We ran r2SCAN+rVV10 on HgVO3 (P2_1/c, no. 14) and found that its mean atomic volume is 14.1 Å3/atom.
When ordered In0.5Ga0.5N (P3m1, no. 156) (cell parameters taken from InAlN2) is calculated with PBE0, the calculated Eg is 2.26 eV. When In0.5Ga0.5N (alloy, wurtzite, P63mc) is measured, the band gap is 1.75 eV (film, 295 K, optical absorption).
When KMnI4 (Fdd2) is calculated with PBE, the largest atomic magnetic moment is 3.65 μ_B, the μ_0M_s is 0.14 T and the min(E_non-FM) − EFM is 1 meV per magnetic atom.
We ran DFT (HSE06) on AgCrF3 (C2/c, no. 15) (start: HSE06) and found that its Eg (HSE06 starting point for G₀W₀) is 1.16 eV.
We ran GW (G0W0@r2SCAN) on alpha-TiNBr (Pmmn) (start: r²SCAN) and found that its calculated Eg is 1.43 eV.
When Re3N (P-6m2, no. 187) is calculated with PBEsol, the ρ_max/ρ_min over crystal directions is 1.61, the lowest principal resistivity ρ_min at 300 K (phonon scattering only) is 9.88 micro-ohm cm and the line resistivity at 8 nm linewidth and 300 K (square cross-section) is 13.5 micro-ohm cm.
When Mn2OIBr (I4mm, no. 107) is calculated with r²SCAN, the formation energy ΔEcp relative to the most competing phases is 83 meV atom⁻¹.
We ran HSE06 on Sr2RhSbO6 (R-3, no. 148) and found that its calculated Eg is 2.00 eV.
We ran GLLB-SC on GaBPSb (P3m1, no. 156) (+3% biaxial strain parallel to (0001)) and found that its hole effective mass mh* harmonically averaged over directions is 0.223 m0.
We ran PBE on Ga4Si7Se4 (C2, no. 5) and found that its mean atomic volume is 23.0 Å3/atom.
When SnS:Na (N_Na = 10^18 cm⁻³, T_growth = 700 °C, anion share = 1) is calculated with VASP (PBEsol with hybrid band edges), the base-10 logarithm of the hole concentration per cm³ is 19.87, the acceptor ionization energy EA is 0.00140 eV, the decimal logarithm of the compensation charge density in cm⁻³ is 14.64 and the solute supersaturation Δμ is -0.696 eV.
We ran PET-OMat-S (machine-learned potential) on theta-TaN (P-6m2) (+0.75% uniaxial strain along [1-100]) and found that its mean atomic volume is 11.0 Å3/atom. Experimentally, unstrained TaN (P-6m2) has a volume of 10.78 Å³/atom (diffraction).
When Hf3TaON5 (P1, no. 1) is calculated with HSE06, the calculated Eg is 3.43 eV.
We ran PBE on Na (Im-3m) and found that its electronic density of states near the Fermi level (within about 0.2 eV) is 0.463 states/eV per atom, its average band velocity magnitude at EF is 10.68 10⁵ m/s, its Voigt–Reuss–Hill shear modulus is 2.68 GPa, its Hill Young's modulus EH is 7.21 GPa, its elastic modulus C11 is 8.59 GPa and its elastic modulus C12 is 7.23 GPa. Experimentally, it has a shear modulus of 2.53 GPa (bcc, 298 K), a Young's modulus of 6.8 GPa (bcc, 298 K), a C11 of 7.59 GPa (single crystal, 298 K) and a C12 of 6.25 GPa (single crystal, 298 K).
When Ta2ReIr5B (P4/nmm, no. 129) is calculated with r²SCAN, the K0 is 338 GPa.
We ran LAK on In2AlN3 (P-3m1) and found that its calculated Eg is 1.70 eV.
When GaIn2P3 (I-4m2) is calculated with PBEsol, the formation energy from the elements is -0.25 eV per atom.
When La4(BH4)2(BO3)3(OH) (C2, no. 5) is calculated with HSE06, the calculated direct band gap is 5.97 eV, the crystallographic density Dx is 4.08 g/cc and the formation energy ΔEcp relative to the most competing phases is 68 meV atom⁻¹.
When Ra2CdAs2 (Cmc21) is calculated with HSE06, the calculated Eg is 0.73 eV.
When Mg2Rh2Ge (P4/mbm) is calculated with a learned potential, Reuss's bound at 300 K, on a structure that the potential relaxed and DFT didn't, the MLIP-predicted bulk modulus (Reuss average) at 300 K is 109.8 GPa.
When AgLi (I4_1/amd, no. 141) (cell parameters taken from AgAl) is calculated with PET-OMAD-S (machine-learned potential) (remark: without LO-TO splitting), the highest optical phonon frequency at Γ is 346 cm^-1.
We ran r²SCAN on CaLaCo2O6 (P2_1, no. 4) (remark: the magnetic order is undecided) and found that its largest atomic magnetic moment is 1.17 μ_B, its μ_0M_s is 0.11 T and its abs(P(EF)) is 75 %.
We ran PBE0@PBE on CdPtF6 (R-3, no. 148) and found that its calculated Eg is 5.14 eV.
When TlTbF6 (Amm2, no. 38) is calculated with optB86b-vdW (remark: 4f moments left out), the net spin moment is 0.00 μ_B/atom.
We ran r²SCAN on NaNbS6 (Cc, no. 9) and found that its mean atomic volume is 21.7 Å3/atom.
We ran r²SCAN on YUB8 (Cmmm) and found that its mean atomic volume is 10.1 Å3/atom.
We ran r²SCAN on WSiC2 (P3m1, no. 156) and found that its mean atomic volume is 11.6 Å3/atom.
We ran r2SCAN+rVV10 on CsSr(N3)Cl2 (Pm, no. 6) and found that its mean atomic volume is 28.5 Å3/atom.
We ran r²SCAN on KFeH3 (P4/mmm, no. 123) and found that its mean atomic volume is 11.1 Å3/atom.
When ordered InBr0.25Cl0.75 (R3, no. 146) is calculated with r2SCAN+rVV10, the formation energy from the elements is -0.91 eV per atom.
When Ba3Zr2S7 (Cmcm, no. 63) (start: r²SCAN) is calculated with G0W0@r2SCAN, the lowest direct Eg^QP (G0W0 from r2SCAN) is 2.02 eV and the difference between the direct and fundamental band gaps (G0W0 from r2SCAN) is 0.08 eV. Measurements on Ba3Zr2S7 (P42/mnm) find a band gap of 1.28 eV (single crystal, 295 K, photoluminescence peak).
When NaAuTe (P6_3/mmc, no. 194) is calculated with PBEsol, the mean atomic volume is 26.0 Å3/atom. Experiment gives it a volume of 25.54 Å³/atom (diffraction).